Computed values

type-I clathrate silicon (100) (space group Pm-3n, cubic), half a plane of Si termination above 2 Si, from the bulk band edges
functional: r2SCAN
surface EA: 4.17 eV
experiment: Si (Fd-3m): surface electron affinity 3.83 eV ((100) face, angle-resolved UPS)

V3MoO6 (01-12) (space group R3, rhombohedral), O termination above O and 2 V, from the bulk band edges
functional: r2SCAN+U
surface EA: 3.37 eV

K2NiF4-type Rb2MgF4 (001), RbF termination above MgF2, from the bulk band edges
functional: HSE06
surface EA: -1.10 eV

ordered MgSnAs0.5P1.5 (100) (space group C2, monoclinic), half a plane of AsP termination above MgSn, from the bulk band edges
functional: r2SCAN+rVV10
surface EA: 4.00 eV

ordered CsYS1.5Te0.5 (11-20) (space group P3m1, trigonal), slab thickness = 8.3 Å
functional: HSE06
surface EA: 1.45 eV

ordered Mg0.2Hg0.4Cd0.4Se (001) (space group I-4m2, tetragonal), half a plane of Hg termination above Se and Cd, from the bulk band edges
functional: HSE06
surface EA: 4.83 eV

LiCaUF8 (112) (space group I-4, tetragonal), F termination above F and F, from the bulk band edges
functional: HSE06
surface EA: 5.98 eV

zinc selenide (ZnSe) (space group R3m, rhombohedral), (11-20) face, slab thickness = 10.0 Å
functional: optB88-vdW
surface EA: 3.79 eV
experiment: ZnSe (cubic, F-43m): surface electron affinity 4.09 eV

C14H28Cu2O20 (space group P-1), (010) surface, ending in HO (out of H2O) over H (out of H2O) and H, from the bulk band edges
functional: HSE06
surface EA: 2.90 eV

pinchite (Hg5O4Cl2), (010) face, Hg termination above HgO2, from the bulk band edges
functional: r2SCAN
surface EA: 5.60 eV

Cu2HgSiS3Se (010) (space group Cm, monoclinic), slab thickness = 11.6 Å
functional: r2SCAN
surface EA: 4.74 eV

orthorhombic silver indium selenide (100), slab thickness = 14.6 Å
functional: HISS
surface EA: 4.64 eV

Zr3TiS8, sheet
functional: HSE06
EA: 5.37 eV

Rb2KOCl (110) (space group Cmcm, orthorhombic), slab thickness = 11.8 Å
functional: HSE12s
surface EA: 0.95 eV

Pb2SBr2 (space group Cmcm, orthorhombic), freestanding sheet, thickness of 2 layers
functional: LDA
surface EA: 3.46 eV

Sn2OF5 (11-1) (space group C2/m, monoclinic), F termination above F, F, Sn and F, from the bulk band edges
functional: r2SCAN
surface EA: 6.60 eV

Cu2HgGeSTe3 (010) (space group Cm, monoclinic), slab thickness = 8.5 Å
functional: HSE06
surface EA: 4.04 eV

SrP2 (001) (space group P21/c, monoclinic), half a plane of Sr termination above P, from the bulk band edges
functional: HSE06
surface EA: 2.47 eV

K6Pb2O5 (space group P-1), (12-2) surface, ending in O over K6Pb2O4, from the bulk band edges
functional: r2SCAN
surface EA: 0.80 eV

orthorhombic magnesium tin nitride (100), slab thickness = 5.9 Å
functional: HSE06
surface EA: 3.97 eV

α-Ga2O3 (space group R-3c), (0001) surface, 6.7 Å film
functional: PBEsol
surface EA: 4.09 eV
experiment: Ga2O3 (β): surface electron affinity 4 eV (bulk)

Cs3Y2(NH2)9 (space group R-3c), (11-20) surface, ending in 2 H over 2 H and 2 Cs, from the bulk band edges
functional: r2SCAN
surface EA: 0.44 eV

ordered Cd0.5Zn0.5Se (30-1) (space group Cm, monoclinic), Cd2Zn2Se3 termination above Se, from the bulk band edges
functional: HSE06
surface EA: 4.39 eV

stannous sulfate (SnSO4) (space group P-1, triclinic), (001) face, half a plane of O termination above S, from the bulk band edges
functional: r2SCAN+rVV10
surface EA: 2.86 eV